Calculated properties

SrCaZnSi3 (space group Fmmm)
functional: DFT (r2SCAN)
product of resistivity and electron mean free path along the least favourable axis: 45.1 ×10⁻¹⁶ Ω m²

SnCdTeSe (space group P4/mmm), at 3 GPa
functional: DFT (r2SCAN)
ΔV/V$_0$: -4.912 %

orthorhombic Ba$_2$Sm$_2$Fe$_4$O$_{11}$ (space group Cmmm)
functional: r²SCAN+U
hole eff. mass (c direction): 1.6 m0
a-axis hole effective mass: 1.7 m0
hole eff. mass (b direction): 37 m0

MgTiPd14 (space group P4/mmm)
functional: DFT (r2SCAN)
Mg-site V$_{zz}$: -0.04 ×10²¹ V/m²
Ti-site V$_{zz}$: -1.02 ×10²¹ V/m²
(V$_{xx}$ − V$_{yy}$)/V$_{zz}$ at the Ti site: 0.00
absolute value of eQV_zz/h at the titanium nucleus: 6.11 MHz
maximum titanium nuclear quadrupole resonance (NQR) frequency: 1.31 MHz

KRb3SeSO6 (space group P3m1)
functional: DFT (r2SCAN)
remark: doubtful: the cell and its end members may not have kept one structure
excess enthalpy over a mechanical mixture of P3m1 K$_4$SeSO$_6$ and P3m1 Rb$_4$SeSO$_6$: -13.89 meV/atom

rhombohedral Ni$_7$(TeO$_3$)$_6$Cl$_2$ (space group R$\bar{3}$)
functional: r²SCAN+U
minimum tellurium–oxygen bond distance d$_{min}$: 1.84 Å
minimum nickel–oxygen bond distance d$_{min}$: 1.99 Å
minimum nickel–chlorine bond distance d$_{min}$: 2.48 Å

monoclinic OsSbSe (space group P2$_1$/c)
functional: DFT (r2SCAN)
mean Bader basin volume V$_{Bader}$ of Os: 18.6 Å³
mean Bader basin volume V$_{Bader}$ of Sb: 21.5 Å³
mean Bader basin volume V$_{Bader}$ of Se: 20.3 Å³

monoclinic SrAcAgSe$_3$ (space group P2$_1$/m)
functional: r²SCAN+rVV10
Ag 4d orbital occupancy per atom: 9.8
occupied Ag 4d band center relative to the valence band maximum: -3.76 eV
Ac 6d orbital occupancy per atom: 1.9
Ac 5f orbital occupancy per atom: 0.5
occupied Ac 5f band center relative to the valence band maximum: -2.16 eV
Se 4p orbital occupancy per atom: 4.9

orthorhombic Cu$_2$CdGeS$_4$
functional: r²SCAN+D3(BJ)-ATM
average volume per atom: 19.5 Å^3/atom
measured: volume = 19.85 Å³/atom (diffraction)

SrPd$_2$ (111) on top of Bi$_2$Te$_2$Se (0001)
functional: r²SCAN+rVV10
d$_{min}$ (film–substrate): 2.49 Å
interfacial dipole shift: -1.32 eV

orthorhombic Fe$_3$Al$_2$B$_2$ (space group Cmmm)
functional: DFT (r2SCAN)
modulus of elasticity in shear: 123 GPa
Young's modulus E: 298 GPa

orthorhombic RuBi$_2$ (space group Pnnm)
functional: hybrid DFT (HSE06)
bulk elastic modulus: 111 GPa